Q: What does r2SCAN+U give for the francium tungsten fluoride Fr<sub>2</sub>WF<sub>7</sub> (C2/c, #15)?
A: The m<sub>e</sub>* (DOS) is 20 m_e, the conduction band effective density of states N<sub>c</sub> at 300 K is 2.2e+21 cm⁻³, the energy of the next same-spin conduction band above the lowest conduction band is 0.00 eV, the opposite-spin CB edge relative to the overall CB minimum is 0.54 eV, the hole density-of-states effective mass is 18 m_e and the N<sub>v</sub> at 300 K is 2e+21 cm⁻³.

Task: estimate the r2SCAN + spin-orbit coupling result for the calcium platinum oxide Ca<sub>2</sub>PtO<sub>4</sub> (Pbam, #55) (remark: The undoped crystal's own electrons and holes change the coefficient by 10 μV/K or more up to 10¹⁸ per cm³ at 900 K, and the second set's often at heavier doping and lower temperature too. Those values hang on the gap, and on giving electrons and holes the same relaxation time. r2SCAN usually makes a gap too narrow. HSE06 gives these bands a gap of 2.85 eV).
Answer: intrinsic conductivity normalised by the relaxation time τ at 900 K 0.0020 ×10¹⁸ per Ω m s

Task: estimate the r2SCAN+U result for the potassium lithium copper fluoride K<sub>2</sub>LiCuF<sub>6</sub> (Fm-3m, #225).
Answer: max. atomic moment 1.22 μB, volume magnetization μ<sub>0M</sub> 0.00 T and energy advantage of parallel spin alignment over the best alternative arrangement -6 meV per magnetic atom

Q: What does r2SCAN give for Zn<sub>4</sub>Hg<sub>2</sub>Se<sub>4</sub>TeS (Cm, #8)?
A: The lowest zone-center optical phonon frequency (negative if imaginary) is 15.83 1/cm.

Q: What does r2SCAN give for SrMg<sub>3</sub>Al<sub>2</sub> intermetallic (C2/m, #12)?
A: The electric field gradient V<sub>zz</sub> at Sr is 1.33 ×10²¹ V/m², the Sr quadrupolar asymmetry parameter η<sub>Q</sub> is 0.66, the size of the Sr NMR quadrupolar coupling C<sub>Q</sub> is 9.80 MHz and the highest NQR transition frequency for Sr is 1.57 MHz.

Experiment gives Rh (Fm-3m) a = 3.8 Å (cubic close packed, electrolytically deposited).
Task: estimate the optB86b-vdW result for fcc Rh.
Answer: length of lattice vector a 3.806 Å

Task: estimate the PBEsol result for the lanthanum copper zirconium sulfide La<sub>3</sub>CuZrS<sub>7</sub> (P6<sub>3</sub>, #173) (+1.2% biaxial strain in the (10-10) plane).
Answer: direction-averaged hole mass m<sub>h</sub> (harmonic mean) 1.197 m_e, strain-induced change in total energy 1.515 meV/atom and average in-plane stress (tensile positive) 0.858 GPa

Q: What does r2SCAN give for U<sub>4</sub>C<sub>2</sub>N (R-3m, #166)?
A: The lightness in the CIE L*a*b* color space is 74, the CIELAB a* (+ red, − green) is -1, the b* is -1 and the C* is 1.

Experimentally, Ti2InC (P63/mmc) has a bulk modulus of 148 GPa (211 MAX phase, hexagonal, powder, 300 K, high-pressure synchrotron XRD in DAC).
Q: What does HSE06 give for Ti2InC (P63/mmc)?
A: The bulk modulus B<sub>0</sub> is 144 GPa.

Task: estimate the r2SCAN result for the indium gallium chromium selenide InGa<sub>2</sub>CrSe<sub>6</sub> (C2/c, #15).
Answer: 5s orbital population per In atom (occupied states) 1.0, barycentre of the filled part of the In 5s band referenced to the valence band edge E<sub>v</sub> -6.21 eV, 5p orbital population per In atom (occupied states) 1.6, 4s orbital population per Ga atom (occupied states) 1.0, barycentre of the filled part of the Ga 4s band referenced to the valence band edge E<sub>v</sub> -7.57 eV and 4p orbital population per Ga atom (occupied states) 1.7

Q: What does r2SCAN give for Ca2Pt2Cd (Immm)?
A: The relative increase in electrical resistivity with temperature at 300 K is 0.35 % per K, the ρ(77 K) is 2.1 μΩ-cm, the lowest 8 nm nanowire resistivity among the three axes at 300 K is 20 μΩ-cm, the 300 K current-weighted mean free path of conduction electrons is 15 nm, the Drude lifetime τ<sub>D</sub> at T = 300 K is 17 fs and the Wiedemann–Franz estimate of κ<sub>e</sub> at T = 300 K is 68 W/(m K).

Task: estimate the r2SCAN result for MgNi<sub>4</sub>Sn<sub>5</sub> intermetallic (C2/m, #12).
Answer: avg. Bader vol. (Mg) 6.0 Å3, avg. Bader vol. (Ni) 15.5 Å3 and avg. Bader vol. (Sn) 22.0 Å3

Q: What does r2SCAN + spin-orbit coupling give for holes in the valence band of ZrAs<sub>2</sub>O<sub>7</sub> (C2/c, #15)?
A: The Seebeck coefficient α for a doping density of 1e+18/cm³ at 900 K is 820 μV K⁻¹, the Seebeck coefficient α for a doping density of 1e+19/cm³ at 900 K is 622 μV K⁻¹, the Seebeck coefficient α for a doping density of 1e+20/cm³ at 900 K is 424 μV K⁻¹ and the Seebeck coefficient α for a doping density of 1e+21/cm³ at 900 K is 229 μV K⁻¹.

Task: estimate the r2SCAN + spin-orbit coupling result for holes in the valence band of barium yttrium copper sulfide BaYCuS<sub>3</sub> (Cmcm, #63).
Answer: max. power factor/τ (Seebeck magnitude ≥ 100 μV/K, T = 300 K) 8.2 ×10¹⁰ W/(m K² s)

Q: What does r2SCAN with HSE06 band edges give for a silicon-on-antimony substitution (Si<sub>Sb</sub>) in LiSbF<sub>6</sub> (R-3, #148)?
A: The acceptor level (0/−) above E<sub>v</sub> is 4.28 eV and the acceptor level (0/−) below E<sub>c</sub> is 3.49 eV.

Q: What does PBEsol give for the calcium scandium copper silicide CaScCu<sub>2</sub>Si<sub>2</sub> (P-3m1, #164)?
A: The lowest zone-center optical phonon frequency (negative if imaginary) is 81.51 1/cm.